Simulation summary

Within r2SCAN+rVV10, CsCe₂CuTe₄ [Cmcm, #63] is found to have an electrons per atom (filled shells, Cs 5p) of 6.0, a band centre from the valence band top (filled shells, Cs 5p) of -8.63 eV, an electrons per atom (filled shells, Ce 5d) of 1.8, an electrons per atom (filled shells, Ce 4f) of 1.3, a band centre from the valence band top (filled shells, Ce 4f) of -0.13 eV and an electrons per atom (filled shells, Cu 3d) of 9.8.
Zr2Rh3In2 [R-3m] was studied in r2SCAN meta-GGA, where its plasma frequency equals 3.47 eV, its rms Fermi velocity equals 5.56 ×10⁵ m/s, its resistivity times mean free path equals 23.3 ×10⁻¹⁶ Ω m², its lowest plasma frequency equals 3.19 eV, its highest plasma frequency equals 3.99 eV and its resistivity times mean free path along best axis equals 17.8 ×10⁻¹⁶ Ω m².
Within r2SCAN+rVV10, Rb2Ce2HfS6 [C2/m] is found to have an effective density of valence states at 300 K of 1.1e+21 per cm³, a distance to the next valence band of its spin of 0.00 eV and a distance to the valence top of the other spin of 2.01 eV.
Within r2SCAN shifted to the HSE06 gap + SOC, FrRb₂Au₃ [P4/mmm, #123] is found to have a refractive index at 589 nm (across c) of 3.18 and a refractive index at 589 nm (along c) of 3.20.
Within r2SCAN meta-GGA, CsC₈ [P6/mmm, #191] is found to have a wavelength (dip in reflectance) of 480 nm and a reflectance (dip in reflectance) of 3 %.
hexagonal C40 TiSi₂(0001) (4.4-Å-thick slab) was studied in HSE03 (remark: doubtful: it includes the strain energy of another functional's geometry), where its surface energy equals 1.97 J/m2.
LaNiP₂ [I4̄m2, #119] was studied in r2SCAN meta-GGA, where its plasma frequency equals 4.03 eV, its rms Fermi velocity equals 5.22 ×10⁵ m/s, its resistivity times mean free path equals 16.0 ×10⁻¹⁶ Ω m², its lowest plasma frequency equals 3.82 eV, its highest plasma frequency equals 4.41 eV and its resistivity times mean free path along best axis equals 13.1 ×10⁻¹⁶ Ω m².
Within r2SCAN meta-GGA, FeZnSb2 [P-3m1] is found to have an electrons per atom (filled shells, Sb 5p) of 3.7 and a band centre from the Fermi level (filled shells, Sb 5p) of -3.55 eV.
hexagonal close-packed Zn was studied in vdW-DF3-opt2, where its elastic constant C66 equals 69.4 GPa. In experiments on Zn (P63/mmc), the C66 is 63.6 GPa (single crystal, 295 K, ultrasonic pulse).
Within r2SCAN+rVV10, CdS [R3m, #160] (at T = 300 K) is found to have a lattice thermal conductivity (a) of 9.8 W/(m K), a lattice thermal conductivity (b) of 9.8 W/(m K) and a lattice thermal conductivity (c) of 9.4 W/(m K). Measurements on CdS (greenockite, P63mc) find a thermal conductivity of 14 W/(m K) (in the basal plane). Measurements on CdS (wurtzite, P63mc) find a thermal conductivity of 0.2 W/(cm K) (along c).
Within r2SCAN+rVV10, InTe₂Se [P2₁/m, #11] is found to have a highest phonon frequency of 207 cm-1, a mean phonon frequency of 104 cm-1, a Debye temperature of the mean phonon frequency of 200 K, a widest phonon gap of 21 cm-1, a zero point energy of 19.4 meV/atom and an isochoric specific heat at 298 K of 0.217 J/(g K).
Ag₄Br(010) [Cmcm, #63] was studied in r2SCAN+rVV10, where its work function equals 5.60 eV.
Within r2SCAN meta-GGA, Mg2HfNb3N6 [C2/m] is found to have a unscreened plasma energy of free electrons of 3.42 eV, a least unscreened plasma energy over polarisations of 2.33 eV, a lowest plasmon of 15.75 eV, a plasmonic quality −ε1/ε2 at 633 nm of 0.43 and a sunlight absorbed by an opaque piece of 52 %.
Within r2SCAN meta-GGA, Fe₅Al₄ [I4/mmm, #139] is found to have an absorption of a small sphere in water (400 to 700 nm) of 15 μm²/μm³ and an absorption of a small sphere in water (700 to 1350 nm) of 5.7 μm²/μm³.
Within r2SCAN+rVV10, Sb₂Te [Cmcm, #63] is found to have a reflectance (450 nm) of 87 %, a reflectance (550 nm) of 88 %, a reflectance (633 nm) of 89 % and a reflectance (650 nm) of 89 %.
fcc Au (100) on a tetragonal Y₂Ge₂O₇ (001) substrate was studied in r2SCAN+rVV10, where its shortest distance across equals 2.27 Å.